Within AM05, zinc-blende ZnS in F-43m (under an applied pressure of 6 GPa) is found to have an electron band mass of 0.19 m₀. Measurements on ZnS (cubic, F-43m) at ambient pressure find an electron mass of 0.34 m_e.

Within DFT-HSE06, Ac2GeI2 in R-3m is found to have a calculated minimum direct energy gap of 0.87 eV.

Within r2SCAN+rVV10, H2SeO3 in P-1 is found to have an E_form of -0.91 eV/atom. Experimentally, H2SeO3 (P212121) has a formation enthalpy of -524 kJ/mol.

Within DFT-r2SCAN, CdTiS3 in I-42d is found to have an E_form of -1.07 eV/atom.

Within r2SCAN+rVV10 with independent particles and HSE06's gap, at 589 nm, BaTe2O6 in P312 is found to have a Δn at 589 nm (for hν < direct Eg) of 0.150 and a refractive index at 589 nm (for photon energies below the direct gap) of 2.13.

Within PBEsol, for the best-conducting or the mean polarisation, MgHgCd in I4mm (wavelength: 300, thickness: 10) is found to have a lowest plasmon energy for the electric field along the most conductive direction or averaged over directions of 8.02 eV.

Within DFT-PBE, Ni7Pt2Al7 in R-3m is found to have a G of 43.6 GPa and a Young's modulus E of 120 GPa.

Ca7Hg5O6Br12 in Pm was studied in an optimally tuned hybrid (PBE-based), where its optimally tuned short-range exact-exchange fraction equals 44.3 % and its mean-square spread of the Wannier orbital chosen for optimal tuning equals 2.23 Å².

In2AlSb2As in I-4m2 was studied in DFT (LDA) (remark: doubtful: the gap is so narrow that the bands may be crossed or inverted), where its calculated E_gap equals 0.11 eV.

Within PBEsol+SOC, cubic barium titanate (remark: doubtful) is found to have an orientationally averaged effective hole mass (harmonic average) of 1.159 m₀.

Within DFT-r2SCAN, CuNi4O5 in C2 is found to have an E_form of -1.07 eV/atom.

La4Co4O11 in Pm was studied in DFT-r2SCAN, where its average volume per atom equals 11.9 Å³/atom.

Within DFT-r2SCAN, NaSb3O4I2 in P1 is found to have a crystal density of 5.12 g/cm^3 and an E_coh of 3.48 eV/atom.

Within DFT-HSE06, Cs2Ag2GeS4 in Fddd is found to have a calculated E_gap of 3.43 eV.

Zn6SiO8 in P-42m was studied in DFT-r2SCAN, where its ion-clamped dielectric constant (r²SCAN) equals 3.64.

antimony selenoiodide (SbSeI) in Pmn2_1 was studied in r2SCAN+rVV10 (remark: without LO-TO splitting), where its top zone-centre optical mode equals 171 cm^-1. In the lab, SbSeI (Pnma) shows a highest zone-centre phonon of 206 cm⁻¹ (film, Raman scattering).